Simulation summary

crystal  symmetry  case  observed  method  remark  result
monoclinic CsFeTiSe3  P2_1/m  -  -  r²SCAN+rVV10  -  EFG tensor eigenvalue V_zz for Cs -9.70 ×10²¹ V/m²; η_Q(Cs) 0.66; magnitude of C_Q(Cs) 0.804 MHz; position of the highest-frequency peak in the cesium NQR spectrum 0.164 MHz; EFG tensor eigenvalue V_zz for Fe -2.15 ×10²¹ V/m²; η_Q(Fe) 0.61
hexagonal Sc3Co2In4  P-6  neutral point defect Co_Sc, 27-site supercell  -  r²SCAN  -  DOS near E_F (about ±0.4 eV) 0.550 states/eV per atom; spin polarization near the Fermi level -17.34 %; total spin moment m_s of the cell 4.944 Bohr magnetons; highest spin moment of any atom 1.932 Bohr magnetons
Ge7Si  Cm  +6.75% shear strain between [100] and [010]  -  DFT-LDA  -  energy relative to the unstrained structure 13.40 meV atom⁻¹; shear stress 2.869 GPa
AgCuHgSiS4  I-4  -  -  r²SCAN  signs depend on the cell's orientation  piezoelectric charge constant (d14) 20.6 pC/N; piezoelectric charge constant (d15) -5.5 pC/N; piezoelectric charge constant (d31) -1.6 pC/N; piezoelectric charge constant (d36) 0.9 pC/N
La0.267In0.733Te  Fm-3m  disordered solid solution  -  r²SCAN+rVV10  -  mixing energy -6.7 meV atom⁻¹; ΔH_mix/[x(1 − x)] -0.069 eV per shared site; theoretical density 6.25 g cm⁻³; excess volume relative to Vegard's law 7.8 %
orthorhombic NbFe2B4  Immm  -  -  r²SCAN  -  plasma frequency ω_p 3.13 eV; root-mean-square Fermi velocity 3.20 ×10⁵ m/s; bulk resistivity × electron mean free path 17.0 ×10⁻¹⁶ Ω m²; plasma frequency along the direction where it is lowest 2.96 eV; largest intraband plasma frequency 3.44 eV; ρ × λ (best axis) 14.1 ×10⁻¹⁶ Ω m²
MgHf4N5  C2/m  (101) surface  -  r²SCAN  -  work function Φ 1.93 eV
trigonal FrNO2  P3_121  -  -  r²SCAN  -  electron band mass 6.40 m₀
Ba2Zn4SnSi3  P-4m2  -  -  r²SCAN  -  Fermi-level density of states 0.15 per eV per atom
tetragonal Ba2RuZnN  P4/mmm  -  -  r²SCAN+rVV10  -  spectral extent of optical hyperbolicity 0.00 eV; average interband ε₂ between 800 and 2500 nm 21
rhombohedral ThUO4  R-3m  -  -  r²SCAN+U  -  net magnetization 0.33 μ_B/atom
monoclinic Ga4SnSe7  Pc  -  -  r²SCAN+rVV10 shifted to the HSE06 gap  -  calculated optical absorption onset relative to E_g 0.18 eV; absorption threshold for vertical transitions at α = 10 μm⁻¹ 3.30 eV; optical absorption coefficient for vertical transitions at a wavelength of 589 nm 0.00 per μm; theoretical maximum power conversion efficiency of a 0.5 μm thick solar cell from direct absorption 6.8 %
a-Ge35S50Te15  -  -  -  r²SCAN+rVV10  a learned potential made the glass  harmonic specific heat at 500 K 0.396 J/(g K); harmonic specific heat at 600 K 0.401 J/(g K)
tetragonal Ca2AgSn2  P4/mbm  -  -  r²SCAN  -  average volume per atom 27.3 Å³/atom
CdO  Fm-3m  -2.25% biaxial strain in the (110) plane  -  rev-vdW-DF2  -  lowest optical-branch frequency at the BZ center (negative for an imaginary mode) 245.3 cm-1
(10-10)-oriented hexagonal LaF3 surface  P6_3/mmc  terminated by a half layer of F over LaF2, from the bulk band edges  LaF3 (P-3c1): surface ionisation energy 11.7 eV (film, ultraviolet photoemission threshold)  HSE  -  surface ionization potential 9.58 eV
cubic Cu7Ga  Fm-3m  -  -  r²SCAN  -  mean imaginary relative permittivity ε″ due to interband transitions in the 800–2500 nm range 30.2; average 700–1350 nm optical absorption per particle volume for a small spherical nanoparticle in water 1.4 μm² per μm³; average 400–700 nm optical absorption per particle volume for a small spherical nanoparticle in water 24.4 μm² per μm³
tetragonal NH4LaCl4  I4_1/a  -  -  r²SCAN  -  average volume per atom 17.9 Å³/atom
monoclinic Hf2TaSe6  C2/m  ultrathin sheet, thickness 1 layer  -  DFT-LDA  doubtful: it includes the strain energy of another functional's geometry  ΔE_f -1.07 eV per atom
CoSb2  Pnnm  -  CoSb2 (P21/c): density 8.34 g/cm³ (300 K)  r²SCAN  -  shear modulus μ 70.3 GPa; Young's modulus of elasticity 173 GPa; Poisson's ratio ν 0.23; theoretical density 8.32 g cm⁻³; K 105 GPa; A^U 1.1
monoclinic CeCdBr6  C2/m  -  -  r²SCAN+rVV10  -  Cd–Br nearest-neighbor distance 2.75 Å; Ce–Br nearest-neighbor distance 2.75 Å
BeZnGe2As4  I-4  -  -  HSE06 + SOC  -  S_undoped(600 K) with DOS scattering -423 μV K⁻¹; S_undoped(900 K) with DOS scattering -192 μV K⁻¹
tetragonal TmTiGe  P4/nmm  -  -  r²SCAN  -  average volume per atom 20.3 Å³/atom
tetragonal double perovskite Sr2GaSbO6  -  -  -  r²SCAN  -  ∂P_a/∂T at constant strain at 300 K 5.4 MPa/K; thermal pressure coefficient along the b axis at 300 K 5.4 MPa/K; c-axis thermal pressure coefficient at 300 K 3.5 MPa/K
rhombohedral K3Ag3P2  R-3m  constrained to the K3Ag3As2 lattice  -  GGA-PBEsol  -  lowest optical-branch frequency at the BZ center (negative for an imaginary mode) 59.44 cm-1
(11-20)-oriented rhombohedral KRhSe2 surface  R3m  3.8 Å thick  -  GGA-PBEsol  -  specific surface energy 0.57 J/m^2
Ca3AsN (110) (Pnma)/PdSe (100) (P4_2/mbc) junction  -  -  -  r²SCAN+rVV10  -  interface separation energy 1.68 J/m^2; shortest interatomic distance across the interface 2.05 Å; interface dipole potential -2.68 eV
triclinic NdMoO4Br  P-1  point defect N_O, crystallographic site 2i, (x, y, z) = (0.19, 0.43, 0.7)  -  r²SCAN with HSE06 band edges  further charges may be stable  PL band width W(300 K) for electron capture by the 0 state 0.56 eV
Pb (111) (Fm-3m)/HfO2 (111) (Fm-3m) junction  -  -  -  r²SCAN+rVV10  this method failed a lab check: work of separation  interface separation energy 0.406 J/m^2
cubic V3Mn3C  Fd-3m  -  -  GGA-PBEsol  -  calculated band gap 0.00 eV
double perovskite Sr2InTaO6  -  -  band gap 3.84 eV (powder, diffuse reflectance)  HSE  -  calculated smallest valence-to-conduction band separation at the same k-point 6.01 eV
rhombohedral KTbS2  R-3m  -  -  r²SCAN+rVV10  -  C11 103 GPa; C12 27.0 GPa; C13 27.7 GPa; C33 79.1 GPa; C44 31.9 GPa; C14 11.3 GPa